First-principles data

Task: estimate the PET-OMAD-S (machine-learned potential) result for NiAs-type RhTe.
Answer: elastic constant C44 35.71 GPa, VRH Poisson's ratio 0.375, polycrystalline P-wave velocity 4.345 km/s, vt (polycrystal) 1.944 km/s and θD from the mean sound velocity 241.8 K

Task: estimate the PET-OMAD-S (machine-learned potential) result for TaAs (I41md).
Answer: elastic constant C44 89.70 GPa, VRH Poisson's ratio 0.283, polycrystalline P-wave velocity 4.914 km/s, vt (polycrystal) 2.705 km/s and θD from the mean sound velocity 348.5 K

Task: estimate the PET-OMAD-S (machine-learned potential) result for Hf2TiN3 (P-3m1).
Answer: elastic constant C44 195.3 GPa, VRH Poisson's ratio 0.248, polycrystalline P-wave velocity 6.214 km/s, vt (polycrystal) 3.596 km/s and θD from the mean sound velocity 539.1 K

Q: What does PET-OMat-S (machine-learned potential) give for Al3P2N (P3m1)?
A: The elastic constant C44 is 42.67 GPa, the VRH Poisson's ratio is 0.295, the theoretical Vickers hardness (Hv, empirical model) is 6.811 GPa, the polycrystalline P-wave velocity is 7.841 km/s, the vt (polycrystal) is 4.226 km/s and the θD from the mean sound velocity is 544.2 K.

Q: What does SevenNet-0 (machine-learned potential) give for TaTiMo (I4mm)?
A: The elastic constant C44 is 25.67 GPa, the VRH Poisson's ratio is 0.422, the polycrystalline P-wave velocity is 4.674 km/s, the vt (polycrystal) is 1.717 km/s and the θD from the mean sound velocity is 226.8 K.

Task: estimate the PET-OMat-S (machine-learned potential) result for IrCuAl2 (P4/mmm).
Answer: elastic constant C44 99.72 GPa, VRH Poisson's ratio 0.322, polycrystalline P-wave velocity 5.078 km/s, vt (polycrystal) 2.600 km/s and θD from the mean sound velocity 363.9 K

Q: What does PET-OMAD-S+D3(BJ) (machine-learned potential) give for MgGeN2 (I-42d)?
A: The elastic constant C44 is 133.8 GPa, the VRH Poisson's ratio is 0.292, the polycrystalline P-wave velocity is 7.595 km/s, the vt (polycrystal) is 4.116 km/s and the θD from the mean sound velocity is 605.1 K.

In experiments on ZnSe (F-43m), the C44 is 44 GPa (cubic, 293 K), the Poisson's ratio is 0.28 (polycrystal, CVD), the longitudinal speed of sound is 4.58 km/s, the transverse speed of sound is 2.46 km/s and the Debye temperature is 270 K (calorimetric, T to 0 limit, from fit to heat capacity data).
Q: What does GGA-PBEsol give for zinc-blende ZnSe (F-43m)?
A: The elastic constant C44 is 39.61 GPa, the VRH Poisson's ratio is 0.308, the polycrystalline P-wave velocity is 4.407 km/s, the vt (polycrystal) is 2.321 km/s and the θD from the mean sound velocity is 274.1 K.

Task: estimate the PET-OMAD-S (machine-learned potential) result for chalcopyrite CuAlSe2 (I-42d).
Answer: elastic constant C44 37.92 GPa, maximum phonon frequency at Γ (simulation cell) 353.6 cm⁻¹, VRH Poisson's ratio 0.332, polycrystalline P-wave velocity 4.671 km/s, vt (polycrystal) 2.344 km/s and θD from the mean sound velocity 282.3 K

Q: What does GGA-PBEsol give for rock-salt ScS (Fm-3m) (at 7.5 GPa)?
A: The elastic constant C44 is 37.64 GPa, the VRH Poisson's ratio is 0.288, the polycrystalline P-wave velocity is 7.681 km/s, the vt (polycrystal) is 4.192 km/s and the θD from the mean sound velocity is 552.0 K.

Task: estimate the SevenNet-0 (machine-learned potential) result for HfZr3N4 (P4/mmm).
Answer: elastic constant C44 75.72 GPa, VRH Poisson's ratio 0.334, polycrystalline P-wave velocity 6.789 km/s, vt (polycrystal) 3.391 km/s and θD from the mean sound velocity 492.8 K

As measured, CoAl (Pm-3m) has a Debye temperature of 630 K (calorimetric, adiabatic low-temperature calorimetry).
Q: What does GGA-PBEsol give for β-CoAl?
A: The elastic constant C44 is 155.0 GPa, the VRH Poisson's ratio is 0.246, the polycrystalline P-wave velocity is 7.479 km/s, the vt (polycrystal) is 4.342 km/s and the θD from the mean sound velocity is 640.8 K.

Task: estimate the PET-OMAD-S (machine-learned potential) result for LiNbO2 (P63/mmc).
Answer: elastic constant C44 62.54 GPa, VRH Poisson's ratio 0.219, polycrystalline P-wave velocity 7.120 km/s, vt (polycrystal) 4.272 km/s and θD from the mean sound velocity 666.8 K

Q: What does GFN1-xTB (tight binding) give for Al3P2As (P3m1)?
A: The elastic constant C44 is 29.79 GPa, the VRH Poisson's ratio is 0.286, the theoretical Vickers hardness (Hv, empirical model) is 5.214 GPa, the polycrystalline P-wave velocity is 6.407 km/s, the vt (polycrystal) is 3.506 km/s and the θD from the mean sound velocity is 418.8 K.

Task: estimate the GGA-PBEsol result for Al2NP (P3m1).
Answer: elastic constant C44 48.98 GPa, VRH Poisson's ratio 0.295, theoretical Vickers hardness (Hv, empirical model) 8.367 GPa, polycrystalline P-wave velocity 8.327 km/s, vt (polycrystal) 4.490 km/s and θD from the mean sound velocity 605.8 K

Experiment gives Nb0.4Mo0.6 (alloy, bcc, Im-3m) a Debye temperature of 429 K (calorimetric).
Q: What does PET-OMat-S (machine-learned potential) give for Nb2Mo3 (R-3m)?
A: The elastic constant C44 is 95.18 GPa, the VRH Poisson's ratio is 0.343, the polycrystalline P-wave velocity is 5.862 km/s, the vt (polycrystal) is 2.864 km/s and the θD from the mean sound velocity is 374.7 K.

Q: What does PET-OMAD-S (machine-learned potential) give for LiBiSe2 (R-3m)?
A: The elastic constant C44 is 21.55 GPa, the VRH Poisson's ratio is 0.258, the polycrystalline P-wave velocity is 3.192 km/s, the vt (polycrystal) is 1.823 km/s and the θD from the mean sound velocity is 211.1 K.

Q: What does GGA-PBEsol give for B1 ScSb (at 4.5 GPa)?
A: The elastic constant C44 is 21.76 GPa, the VRH Poisson's ratio is 0.302, the polycrystalline P-wave velocity is 4.907 km/s, the vt (polycrystal) is 2.614 km/s and the θD from the mean sound velocity is 305.0 K.

In experiments on unstrained TiC (phase not stated), the Poisson's ratio is 0.19 (near-stoichiometric).
Q: What does GGA-PBE give for TiC (Fm-3m) (on the lattice of ZrC)?
A: The elastic constant C44 is 125.5 GPa, the VRH Poisson's ratio is 0.121, the polycrystalline P-wave velocity is 6.811 km/s, the vt (polycrystal) is 4.473 km/s and the θD from the mean sound velocity is 620.5 K.

Task: estimate the MACE-MPA-0 (machine-learned potential) result for PtRhCu6 (P-6m2).
Answer: elastic constant C44 40.39 GPa, VRH Poisson's ratio 0.359, polycrystalline P-wave velocity 4.427 km/s, vt (polycrystal) 2.077 km/s and θD from the mean sound velocity 297.6 K

Q: What does GGA-PBE give for CdZn4S4Te (R3m)?
A: The elastic constant C44 is 21.85 GPa.

Q: What does PET-OMAD-S (machine-learned potential) give for Hf3TiH8 (I4/mmm)?
A: The elastic constant C44 is 24.96 GPa, the maximum phonon frequency at Γ (simulation cell) is 1394 cm⁻¹, the excess enthalpy over a mechanical mixture of I4/mmm TiH2 and I4/mmm HfH2 is 4.939 meV/atom, the VRH Poisson's ratio is 0.433, the polycrystalline P-wave velocity is 4.003 km/s and the vt (polycrystal) is 1.372 km/s.

As measured, Na (Im-3m) has a C44 of 4.34 GPa (bcc, single crystal, 299 K, adiabatic) and a Poisson's ratio of 0.34.
Task: estimate the LDA result for Na (Im-3m).
Answer: elastic constant C44 7.04 GPa and VRH Poisson's ratio 0.347

In the lab, NiAl (Pm-3m) shows a C44 of 116.8 GPa (single crystal) and a Poisson's ratio of 0.313 (polycrystal, 295 K).
Q: What does GGA-PBEsol give for B2 NiAl?
A: The elastic constant C44 is 128.6 GPa, the VRH Poisson's ratio is 0.302, the polycrystalline P-wave velocity is 6.789 km/s, the vt (polycrystal) is 3.619 km/s and the θD from the mean sound velocity is 529.9 K.

Q: What does PET-MAD-S 1.6 (machine-learned potential) give for Al2GaP2As (I-4m2)?
A: The elastic constant C44 is 59.16 GPa, the VRH Poisson's ratio is 0.246, the theoretical Vickers hardness (Hv, empirical model) is 6.867 GPa, the polycrystalline P-wave velocity is 6.297 km/s, the vt (polycrystal) is 3.656 km/s and the θD from the mean sound velocity is 436.5 K.

Task: estimate the PET-OMAD-S (machine-learned potential) result for Hf2ZrC2N (I4mm).
Answer: elastic constant C44 133.7 GPa, VRH Poisson's ratio 0.217, polycrystalline P-wave velocity 6.377 km/s, vt (polycrystal) 3.836 km/s and θD from the mean sound velocity 550.2 K

Task: estimate the GGA-PBEsol result for ScCd (Pm-3m) (in the AgCd lattice).
Answer: elastic constant C44 95.93 GPa and VRH Poisson's ratio 0.349

Task: estimate the PET-OMAD-S (machine-learned potential) result for Cs2PdC2 (P-3m1).
Answer: elastic constant C44 3.03 GPa and VRH Poisson's ratio 0.337